- SrPt4Au8 [I4/mmm]: r²SCAN stiffness coefficient c11 217 GPa, stiffness coefficient c12 87.8 GPa, stiffness coefficient c13 116 GPa, stiffness coefficient c33 185 GPa, stiffness coefficient c44 41.4 GPa, stiffness coefficient c66 11.0 GPa
- aluminum arsenide [P42/mnm]: r²SCAN dimensionless Fröhlich coupling strength for electrons 0.241, polaron binding energy E_pol (electron) 12 meV, polaronic electron mass 0.32 m0, hole Fröhlich coupling constant 0.317, Eb (hole polaron) 15 meV, average LO phonon energy 48 meV
- K2TlYF6 [R3]: r²SCAN ΔE_hull 62 meV atom⁻¹, cohesive energy 4.65 eV per atom, theoretical density 4.00 g/cc, heat of formation with spin-orbit effects included -3.310 eV per atom
- Cu2NS4 [P2/m]: r2SCAN+rVV10 net magnetization 0.00 μ_B/atom
- SrMg2Ir4Si4 [I-42m]: r²SCAN Fermi-level DOS including spin-orbit effects 0.41 per eV per atom
- Ti3Fe4Ga [P4/mmm]: GGA-PBEsol (remark: without LO-TO splitting) maximum zone-center phonon frequency (no LO-TO splitting) 384 cm^-1
- Ti3Co2Ir [P-3m1]: r²SCAN net magnetization 0.44 μ_B/atom
- Tl3MoCl7 [Cm]: HSE theoretical band gap 1.18 eV
- amorphous Sb49Ge19Te32: r2SCAN+rVV10 (remark: a learned potential made the glass; its conductivities tend to be high) minimum thermal conductivity at 300 K (Cahill-Pohl model) 0.30 W m⁻¹ K⁻¹, high-temperature amorphous limit of thermal conductivity (Cahill–Pohl) 0.30 W m⁻¹ K⁻¹, longitudinal acoustic (LA) sound velocity vLA 2.56 km s⁻¹, shear-wave velocity VS 1.45 km s⁻¹
- Ni5GaAs2 [Immm]: r²SCAN Ni 3d orbital occupancy per atom 8.9, barycentre of the filled part of the Ni 3d band referenced to the Fermi energy -2.14 eV, Ga 4s orbital occupancy per atom 1.4, barycentre of the filled part of the Ga 4s band referenced to the Fermi energy -7.27 eV, Ga 4p orbital occupancy per atom 2.4, barycentre of the filled part of the Ga 4p band referenced to the Fermi energy -4.00 eV
- Gd2PuO6 [Immm]: r²SCAN minimum plutonium–oxygen bond distance d_min 2.13 angstrom, minimum gadolinium–oxygen bond distance d_min 2.32 angstrom
- In7Cr9S24 [Cm]: r²SCAN mean energy of the filled sulfur 3p states measured from the valence band edge -2.93 eV
- K2CdSnS4 [I-42m]: SevenNet-l3i5 (machine-learned potential) lowest Γ-point phonon frequency excluding acoustic modes (imaginary reported as negative) 50.75 cm^-1
- SrZnOSe [P63mc], electrons: HSE06 + spin-orbit coupling (PF/τ)_max (300 K) 2.1 ×10¹⁰ W/(m K² s), (PF/τ)_max (600 K) 5.7 ×10¹⁰ W/(m K² s), (PF/τ)_max (900 K) 12 ×10¹⁰ W/(m K² s)
- AgCu2F6 [C2/m]: r²SCAN bulk/shear modulus ratio 3.80, longitudinal wave speed cL 4.29 km s⁻¹, transverse sound velocity 1.89 km s⁻¹, average acoustic velocity 2.14 km s⁻¹, Debye characteristic temperature 272 K, minimum lattice thermal conductivity 0.82 W m⁻¹ K⁻¹
- sodium yttrium borohydride [Cmcm]: r²SCAN electric field gradient Vzz at Na -0.94 ×10²¹ V/m², electric field gradient asymmetry η at the sodium nucleus 0.44, abs(CQ) for Na 2.35 MHz, maximum sodium nuclear quadrupole resonance (NQR) frequency 1.21 MHz, electric field gradient Vzz at Y 0.85 ×10²¹ V/m², electric field gradient asymmetry η at the yttrium nucleus 0.99
- Hf3Zr3MnSb2 [P-62m]: r²SCAN Fermi-level DOS including spin-orbit effects 0.45 per eV per atom
- gadolinium orthoferrite [Pnma]: rev-vdW-DF2 theoretical Eg^dir 0.51 eV [measured: band gap = 2.18 eV (powder, UV-vis diffuse reflectance)]
- Na3CeY3Se8 [R-3m]: r2SCAN+rVV10 shifted to the HSE06 gap theoretical absorption onset relative to the band gap 0.31 eV, photon energy at which the direct absorption coefficient reaches 10 μm⁻¹ 2.65 eV, direct optical absorption coefficient α at λ = 589 nm 0.00 per μm, ideal PCE at 0.5 μm absorber thickness (direct transitions only) 13.4 %
- PZT 50/50 [P4mm], Tl-for-Pb substitution: HSE (1−/1+) defect level above the top of the valence band 0.85 eV, (1−/1+) defect level below the bottom of the conduction band 2.62 eV
- Zr2AgAl [P4/mmm], uniaxially strained by +0.5% along [110]: GGA-PBEsol lowest Γ-point phonon frequency excluding acoustic modes (imaginary reported as negative) 113.7 cm^-1
- Yb5Si3 [P63/mcm]: r²SCAN electric field gradient Vzz at Si 2.76 ×10²¹ V/m², electric field gradient asymmetry η at the silicon nucleus 0.15
- Sr3MoO6 [P21/c], n-type carriers: HSE06 + spin-orbit coupling Seebeck coefficient at 900 K and a carrier concentration of 1e+18 cm⁻³ -743 μV K⁻¹, Seebeck coefficient at 900 K and a carrier concentration of 1e+19 cm⁻³ -545 μV K⁻¹, Seebeck coefficient at 900 K and a carrier concentration of 1e+20 cm⁻³ -349 μV K⁻¹, Seebeck coefficient at 900 K and a carrier concentration of 1e+21 cm⁻³ -165 μV K⁻¹
- Ca2MgSe3 [P-3m1]: GGA-PBEsol elastic tensor component C13 35.37 GPa, elastic tensor component C33 97.72 GPa, elastic tensor component C44 39.85 GPa, Voigt-Reuss-Hill Poisson ratio ν_VRH 0.240, longitudinal wave velocity of the polycrystalline aggregate 5.053 km s⁻¹, transverse acoustic velocity vT in polycrystalline form 2.954 km s⁻¹